* Ba2MgF6 (space group Fm-3m, No. 225): r²SCAN E_f -4.0 eV/atom
* CsNaWS4 (space group I-4, No. 82): r²SCAN+rVV10 E_f -1.0 eV/atom
* Tl2MgS2 (space group P-3m1, No. 164): r²SCAN V/N 26 A^3/atom
* TiTaIr2 (space group P4/mmm, No. 123): PET-OMat-S (machine-learned potential) lowest q = 0 optical phonon frequency ν_opt (minus sign if imaginary) 79.83 cm^-1
* InBr2 (space group I41/a, No. 88): r²SCAN+rVV10 E_f -0.9 eV/atom
* Th3GeO8 (space group I-42m, No. 121): r²SCAN theoretical density 8.75 g/cc, E_coh 7.23 eV/atom
* ZrTi3Re8 (space group P3m1, No. 156), applied [11-20]–[1-100] shear of +2.25%: r²SCAN ⟨dNN⟩ 2.678 angstrom, distance from titanium to the closest atom in its first coordination shell 2.954 angstrom, largest Ti–ligand distance in the first coordination shell 3.213 angstrom
* C2Cl6 (space group C2/m, No. 12): r²SCAN+rVV10 magnitude of the lattice energy 75.9 kJ/mol
* LaNi2Si2 (space group I4/mmm, No. 139): r²SCAN E_f -0.7 eV/atom
* Ni2TiIrO6 (space group R3): r²SCAN total magnetic moment per atom 0.3 μ_B/atom
* LiMnCrF6 (space group P-421m, No. 113): r²SCAN+U E_f -3.0 eV/atom
* NaCl-type ScSb, under biaxial strain of +0.5% in the (110) plane: GGA-PBEsol lowest q = 0 optical phonon frequency ν_opt (minus sign if imaginary) 214.9 cm^-1, total EPC strength λ 0.117, mean free path of electrons at 300 K 25.30 nm
* Na2SnSb2 (space group I-42d, No. 122): r²SCAN theoretical density 4.14 g/cc, energy relative to competing phases 30 meV atom⁻¹, E_coh 2.45 eV/atom
* ThFe2Co3 (space group P6/mmm, No. 191): r²SCAN theoretical density 9.82 g/cc, energy relative to competing phases 107 meV atom⁻¹, E_coh 5.00 eV/atom, density of states at the Fermi level 0.57 per eV per atom
* Se2Br (space group Cm, No. 8): r²SCAN+rVV10 theoretical density 4.05 g/cc, energy relative to competing phases 109 meV atom⁻¹, E_coh 2.25 eV/atom
* TaZnB4 (space group P6/mmm): GGA-PBE total magnetic moment per atom 0.0 μ_B/atom
* Eu3SBr4 (space group Amm2, No. 38): r²SCAN+rVV10 V/N 30 A^3/atom
* antifluorite Li2S (space group Fm-3m), +2.4% biaxial strain in the (111) plane: GGA-PBEsol V/N 16 A^3/atom; vs expt.: unstrained Li2S (Fm-3m): volume = 15.62 Å³/atom (diffraction)
* Cs2NiP2 (space group Cmcm, No. 63): HSE calculated band gap Eg 1.6 eV
* Tl4HgTe3 (space group Ibam): r²SCAN with spin-orbit coupling valence-band-edge spin splitting calculated with r²SCAN 0.000 meV, r2SCAN Rashba coefficient αR at the valence band maximum 0.00 eV Å, r²SCAN spin-splitting energy ΔE at the CBM 0.000 meV, CBM Rashba splitting parameter calculated with r²SCAN 0.00 eV Å, valence-band-edge valley splitting calculated with r²SCAN 0.000 meV
* Ga (space group Cmce, No. 64), applied [010]–[001] shear of +1.8%: GGA-PBE electronic DOS in a window of about ±0.2 eV centered on the Fermi energy 0.225 states/eV per atom, mean Fermi speed 7.445 10⁵ m/s, strain energy per atom 0.686 meV atom⁻¹, shear stress 0.593 GPa
* alpha-Mg, pressure: 4 GPa: r²SCAN V/N 21 A^3/atom; vs expt.: Mg (P63/mmc) at ambient pressure: volume = 23.79 Å³/atom (diffraction)
* TlAlI4 (space group P21/c, No. 14): HSEsol calculated minimum direct band gap 4.29 eV, theoretical density 4.88 g/cc, energy relative to competing phases -60 meV atom⁻¹
* K2LiLuP2 (space group Ibam, No. 72): HSEsol V/N 26 A^3/atom